DFT results

Crystal, Symmetry, Case, measured, Theory, Remark, Result
P-3m1 Mg3Nb6O11(11-20) on P-4m2 Si3Ge(112) [diamond structure (110)], -, -, -, r2SCAN+rVV10 with HSE06 band edges, -, valence offset (film less substrate) -0.718 eV; conduction offset (film less substrate) -0.362 eV
hcp metallic lithium, "P63/mmc, #194", -, "volume 21.34 Å³/atom (78 K, diffraction)", MACE-MPA-0 (machine-learned potential), -, volume 20 Å³/atom
Mg-Hf-Ni compound MgHfNi2, "Immm, #71", -, -, DFT-PBEsol, -, density of states within about 0.4 eV of the Fermi level 0.681 states/eV per atom; highest zone-centre vibration of the computed cell 304.4 cm⁻¹
yttrium hafnium nickel phosphide YHfNi2P2, "P63/mmc, #194", -, -, DFT-r2SCAN, -, absorption of a small sphere in water (400 to 700 nm) 16 μm²/μm³; absorption of a small sphere in water (700 to 1350 nm) 7.4 μm²/μm³
Ti-Cu-Zn compound TiCu5Zn4, "P4/mmm, #123", -, -, DFT-r2SCAN, -, states at the Fermi level 0.36 per eV per atom
CaCrO(PO4), C2/c, -, -, r2SCAN+U, -, elastic constant (C44) 37.6 GPa; elastic constant (C55) 83.0 GPa; elastic constant (C66) 52.1 GPa; elastic constant (C15) 33.8 GPa; elastic constant (C25) -1.6 GPa; elastic constant (C35) -26.3 GPa
lanthanum gallium silicide LaGa6Si, "P4/mmm, #123", -, -, DFT-PBEsol, -, lowest optical phonon at the zone centre (negative if imaginary) 45.88 cm⁻¹; resistivity from phonons at 300 K (in the basal plane) 15.62 μΩ cm; resistivity from phonons at 300 K (along c) 73.12 μΩ cm; electron-phonon coupling constant λ 0.765; electrons' mean free path at 300 K 5.528 nm
MgCrSi2O6, "C2/c, #15", -, -, DFT-HSE06, -, calculated band gap 3.2 eV
Ti-Co-Cu compound Ti6CoCu5, "Cmm2, #35", -, -, DFT (LDA), -, density of states within about 0.4 eV of the Fermi level 0.764 states/eV per atom
Ti6CON, "P42nm, #102", -, -, DFT-r2SCAN, -, absorption of a small sphere in water (400 to 700 nm) 15 μm²/μm³; absorption of a small sphere in water (700 to 1350 nm) 6.2 μm²/μm³
Hf-W-Pd compound Hf2WPd, "P4/mmm, #123", -, -, DFT-r2SCAN, -, permittivity at 633 nm (ε1) 2.7; permittivity at 633 nm (ε2) 22
Zn4B6O12S, "I-43m, #217", B 1s core level, -, DFT-HSE06, -, binding energy from the valence band top 188.82 eV
barium copper gallium fluoride BaCuGaF6, "C2, #5", holes, -, r2SCAN with spin–orbit coupling, "The holes are so heavy that they may hop rather than move in bands, which the calculation assumes", Seebeck coefficient at 900 K (doping 1e+18 per cm³) 812 μV/K; Seebeck coefficient at 900 K (doping 1e+19 per cm³) 620 μV/K; Seebeck coefficient at 900 K (doping 1e+20 per cm³) 421 μV/K; Seebeck coefficient at 900 K (doping 1e+21 per cm³) 217 μV/K
Sc-Pt-Cd compound ScPt2Cd, "P4/mmm, #123", pressurized to 5 GPa, -, DFT-r2SCAN, -, density of states within about 0.2 eV of the Fermi level 0.257 states/eV per atom; mean Fermi velocity 8.299 10⁵ m/s
lanthanum bismuth selenide La8Bi5Se, "I-4, #82", -, -, r2SCAN+rVV10, -, mean Bader basin volume (La) 26.5 Å³; mean Bader basin volume (Bi) 42.9 Å³; mean Bader basin volume (Se) 33.4 Å³
Mg4ZrPt5, P4/mmm, -, -, DFT-r2SCAN, -, shear modulus 54.0 GPa; Young's modulus 143 GPa; Poisson ratio 0.32; density 12.1 g/cm³; hydrostatic bulk modulus 136 GPa; universal anisotropy index 1.9